Cerium has an electron affinity of 0.60 eV. The electron affinity of the praseodymium atom is 0.11 eV. In the gas phase, neodymium has an electron affinity of 0.097 eV as a free atom. Europium has an electron affinity of 0.12 eV.